Calculated properties

[PET-MAD-S 1.6 (machine-learned potential)] TiWAl2 in P4/mmm: lowest optical phonon at the zone centre (negative if imaginary) = 132.0 cm⁻¹
[GGA-PBEsol] iridium disulfide in P4_2/mnm: lowest optical phonon at the zone centre (negative if imaginary) = -114.4 cm⁻¹
[LDA] TiSiCN in P4/mmm: lowest optical phonon at the zone centre (negative if imaginary) = -250.4 cm⁻¹
[GGA-PBEsol] InBN2 in P-4m2: lowest optical phonon at the zone centre (negative if imaginary) = 242.6 cm⁻¹
[GGA-PBEsol] TaW2 in I4/mmm, lattice parameters set to TaNi2 values: lowest optical phonon at the zone centre (negative if imaginary) = 234.3 cm⁻¹
[GGA-PBE] hexagonal close-packed yttrium: lowest optical phonon at the zone centre (negative if imaginary) = 88.18 cm⁻¹
[GGA-PBEsol] MgCN2 in R-3m: lowest optical phonon at the zone centre (negative if imaginary) = 257.0 cm⁻¹
[PW91] Na3Cl2Br in I4/mmm, ε_biax = +1% in the (110) plane: lowest optical phonon at the zone centre (negative if imaginary) = 62.56 cm⁻¹
[GGA-PBEsol] zinc-blende ZnSe in F-43m, -1.6% uniaxial strain along [001]: lowest optical phonon at the zone centre (negative if imaginary) = 211.6 cm⁻¹, mean lattice thermal conductivity at 300 K = 20.36 W/(m K), lattice thermal conductivity across the c axis at 300 K = 20.45 W/(m K), lattice thermal conductivity along the c axis at 300 K = 20.17 W/(m K), mean lattice thermal conductivity at 300 K with a single isotope of each element = 21.44 W/(m K); vs experiment: unstrained ZnSe (F-43m): thermal conductivity = 18 W/(m K) (300 K, CVD material), thermal conductivity = 0.19 W/(cm K), or 19 W/(m K) (300 K, lattice part); unstrained ZnSe (cubic, F-43m): thermal conductivity = 18 W/(m K) (single crystal)
[MACE-MPA-0 (machine-learned potential)] Mn2PtPd in Pmmm (remark: not the ground state): lowest optical phonon at the zone centre (negative if imaginary) = 104.3 cm⁻¹
[SevenNet-0+D3(BJ) (machine-learned potential)] NaLi3H4 in Pmmm: lowest optical phonon at the zone centre (negative if imaginary) = 169.3 cm⁻¹
[MACE-MPA-0 (machine-learned potential)] HfZrN2 in P4/mmm, lattice parameters set to HfZrC2 values: lowest optical phonon at the zone centre (negative if imaginary) = 87.84 cm⁻¹
[PET-OMAD-S (machine-learned potential)] wurtzite boron phosphide, ε_biax = -1% in the (0001) plane: lowest optical phonon at the zone centre (negative if imaginary) = 188.4 cm⁻¹, mean lattice thermal conductivity at 300 K = 467.9 W/(m K), lattice thermal conductivity across the c axis at 300 K = 506.7 W/(m K), lattice thermal conductivity along the c axis at 300 K = 390.5 W/(m K), mean lattice thermal conductivity at 300 K with a single isotope of each element = 514.1 W/(m K); vs experiment: unstrained BP (F-43m): thermal conductivity = 490 W/(m K) (295 K, time-domain thermoreflectance), thermal conductivity = 350 W/(m K) (300 K), thermal conductivity = 490 W/(m K)
[GGA-PBEsol] CaBe2P2 in P-3m1: lowest optical phonon at the zone centre (negative if imaginary) = 139.7 cm⁻¹, mean lattice thermal conductivity at 300 K = 24.77 W/(m K), lattice thermal conductivity across the c axis at 300 K = 28.66 W/(m K), lattice thermal conductivity along the c axis at 300 K = 17.00 W/(m K), mean lattice thermal conductivity at 300 K with a single isotope of each element = 25.49 W/(m K)
[GGA-PBEsol] MoS2, sheet, +0.8% uniaxial strain in its plane, at right angles to a shortest lattice vector: lowest optical phonon at the zone centre (negative if imaginary) = 284.3 cm⁻¹
[r²SCAN] gallium-I: lowest optical phonon at the zone centre (negative if imaginary) = 70.08 cm⁻¹, electron-phonon coupling constant λ = 0.367, electrons' mean free path at 300 K = 15.54 nm; vs experiment: electron–phonon coupling constant = 0.4 (by McMillan's formula, from Tc and Debye temperature, mu* = 0.1)